DFT results

With LMBJ, we obtain for Sc2InN3 in P-3m1 (under uniaxial strain of +1% in the [0001] direction) a calculated direct band gap of 2.873 eV.

Calculations on lithium hafnium chloride (Li2HfCl6) in R-3 (under uniaxial strain of -1% in the [11-20] direction) with rVV10 yield a calculated direct band gap of 4.032 eV.

Calculations on Ba2SrCl6 in P-62m (sheared by +1.5% between the [1-100] and [0001] axes) with HSE yield a calculated direct band gap of 5.611 eV.

Calculations on GeSe in R-3m (on the lattice of GeTe) with HSE yield a calculated direct band gap of 0.798 eV. Experiment gives unstrained GeSe (Pnma) a smallest direct gap of 1.15 eV (single crystal, room-temperature absorption).

Calculations on Sr2LuO3F in P4/nmm with HSE yield a calculated direct band gap of 4.607 eV.

Calculations on potassium calcium bromide (KCaBr3) in Cmcm with DD-r2SCANH yield a calculated direct band gap of 7.375 eV.

With HLE16, we obtain for PtO2 in P63mc (+2% biaxial strain in the (0001) plane, other dimensions held) a calculated direct band gap of 1.921 eV.

With HSE, we obtain for La5AuS8 in I-4 a calculated direct band gap of 2.328 eV.

Calculations on Ba2Nb2O7 in C2/m (under an applied pressure of 12 GPa) with r2SCANh yield a calculated direct band gap of 4.121 eV.

Calculations on SiCl3 in R-3 (sheared by +0.75% between the [1-100] and [11-20] axes) with HSE06+D3 (remark: doubtful: the k-points may have missed a band edge, or a crossing of bands) yield a calculated direct band gap of 6.592 eV.

Calculations on strontium orthovanadate (Sr3V2O8) in C2 (under biaxial strain of +1.6% in the (001) plane) with SOGGA11 yield a calculated direct band gap of 3.944 eV. Experiment gives unstrained Sr3V2O8 (R-3m) a band gap of 3.45 eV (powder, 295 K, UV-visible diffuse reflectance).

With r²SCAN, we obtain for Zr2Pd2InBi in I-42d a calculated direct band gap of 0.508 eV.

Calculations on β-silver gallium oxide (+1% biaxial strain in (100), no Poisson relaxation) with TM yield a calculated direct band gap of 0.382 eV. When unstrained AgGaO2 (β, Pna21) is measured, the band gap is 2.1 eV.

Calculations on C3H6N6O5 in P21/c (under an applied pressure of 6 GPa) with DD-r2SCANH yield a calculated direct band gap of 4.201 eV.

Calculations on CdZn2S2Se in I-4m2 (in the unit cell of MgZn2S2Se) with GGA-PBEsol yield a calculated direct band gap of 1.349 eV.

Calculations on silver astatide (AgAt) in F-43m with HISS yield a calculated direct band gap of 1.848 eV.

With r²SCAN, we obtain for CaMg2Se3 in Immm a calculated direct band gap of 2.966 eV.

Calculations on CdGaSiN3 in Cc with r²SCAN yield a calculated direct band gap of 2.758 eV.

With WC, we obtain for KAgO2 in Pmmm (under biaxial strain of -3% in the (001) plane) a calculated direct band gap of 1.341 eV.

With M06-SX, we obtain for palladium dioxide (PdO2) in P63mc (under biaxial strain of +0.5% in the (0001) plane) a calculated direct band gap of 3.408 eV.

Calculations on Sc3GaN4 in Cmmm (under biaxial strain of -1.5% in the (010) plane) with HSE yield a calculated direct band gap of 1.570 eV.

Calculations on RbGaH4 in F-43m (under biaxial strain of +0.5% in the (111) plane) with PBE0 yield a calculated direct band gap of 6.828 eV.

With HSE, we obtain for Al4P2AsSb in R3m a calculated direct band gap of 1.401 eV.

Calculations on Sb4Se4TeS in P2/m with r2SCAN+D3(BJ) yield a calculated direct band gap of 0.272 eV.

With HSE, we obtain for ceria (cerium dioxide) in Fm-3m (under uniaxial strain of -0.75% in the [001] direction) a calculated direct band gap of 3.657 eV. In experiments on unstrained CeO2 (cubic fluorite, Fm-3m), the smallest direct gap is 3.27 eV (powder, UV-vis absorption).

With HSE, we obtain for Ba2MgSeO6 in Fm-3m a calculated direct band gap of 2.600 eV and a median ħω of optical transitions of 11.31 eV.

With GGA-PBEsol, we obtain for LaYAl2O6 in R32 a calculated direct band gap of 4.593 eV.

Calculations on Li4CuNBrCl in Imm2 with evGW@r2SCAN yield a calculated direct band gap of 2.854 eV.

With rVV10, we obtain for Zn3InAlS6 in R3m (in the unit cell of Zn3GaAlS6) (remark: doubtful: the gap is so narrow that the bands may be crossed or inverted) a calculated direct band gap of 0.047 eV.

With HISS, we obtain for NaCuBrI in P3m1 a calculated direct band gap of 3.418 eV.

With HSE06+D3(BJ), we obtain for Hf3PtSe8 in P-3m1 (under biaxial strain of -1.6% in the (0001) plane) a calculated direct band gap of 1.541 eV, a strain energy per atom of 6.221 meV per atom and a direction-averaged in-plane stress σip (positive for tension) of -2.804 GPa.

Calculations on GaAl3N4 in C2/m (under biaxial strain of -0.5% in the (001) plane) with r²SCAN yield a calculated direct band gap of 4.374 eV. When Al0.75Ga0.25N (alloy, wurtzite, P63mc) is measured, the band gap is 5.25 eV (film, 300 K, deep-UV photoluminescence).